First-principles data

In experiments on YVO4 (I41/amd), the thermal conductivity is 8.9 W/(m K) (in the basal plane, 295 K, quasi-one-dimensional flash method) and the thermal conductivity is 9.5 W/(m K) (single crystal, along c, undoped, approximate literature average). Calculations on scheelite-type yttrium vanadate (at T = 300 K) with r2SCAN yield a lattice thermal conductivity (a) of 8.0 W/(m K), a lattice thermal conductivity (b) of 8.0 W/(m K) and a lattice thermal conductivity (c) of 6.4 W/(m K). With r2SCAN+rVV10, we obtain for trigonal NaTlAu2Te2 [P-3m1] a calculated band gap with spin-orbit coupling of 0.00 eV. Calculations on hexagonal Y10Al3Bi3 [P-62m] with r2SCAN yield a magnetisation of 0.016 T and a spin polarisation at Fermi level of -7 %. With r2SCAN with spin–orbit coupling, we obtain for monoclinic Au2SeS [Cm] a valence spin splitting of 27 meV and a conduction spin splitting of 54 meV. With LDA, we obtain for cubic BaSrScSbO6 [F-43m] a bulk modulus of 169 GPa. Calculations on the Bi(0001)–K-ended cubic perovskite-type KMgF3(001) interface with r2SCAN+rVV10 (remark: this method failed a lab check: a work of adhesion's change between two substrates) yield a work of separation of 0.15 J/m², a work of adhesion (at most twice the metal's surface energy) of 0.15 J/m² and a contact angle of 120 degrees. With r2SCAN, we obtain for monoclinic Fe6Zn2CN [C2/m] a volume of 11.2 Å³/atom. With r2SCAN, we obtain for orthorhombic LiGe3P3 [Pmc21] an electron mass (along c) of 0.31 m_e, an electron mass (along a) of 0.38 m_e and an electron mass (along b) of 0.41 m_e. Calculations on TaSeS [R3m] (R3m order with 25% unlike pairs) with r2SCAN+D3(BJ) yield an energy of formation of -1.09 eV/atom. Calculations on orthorhombic CrNiSi [Pnma] (double counting: fixed, bands: pbesol, kelvin: 600) with PBEsol+DMFT at 600 K with a fixed double counting, paramagnetic yield a paramagnet's gap by DMFT of 0.0 eV, a paramagnet's largest lasting local moment along one axis by DMFT of 2.74 μB and a largest instantaneous local moment along one axis by DMFT of 3.21 μB. Calculations on cubic HgPb3Te4 [Pm-3m] with PBEsol yield an energy of formation of -0.26 eV/atom. Calculations on cubic CoRh5S8 [F-43m] with HSE06 yield a calculated band gap of 0.79 eV.